Crystal & Symmetry & Method & Mean atomic volume [A^3/atom] & experiment \\
\hline
Ge$_{4}$SO$_{7}$ & R3 & GGA-PBEsol & 10 & - \\
Al$_{4}$NiBa & Cmcm & r²SCAN & 20 & - \\
Pa$_{2}$TeS & R$\bar{3}$m & r²SCAN & 25 & - \\
wurtzite FeN & P63mc & GGA-PBEsol & 9 & FeN (F-43m): volume 9.99 Å³/atom (diffraction) \\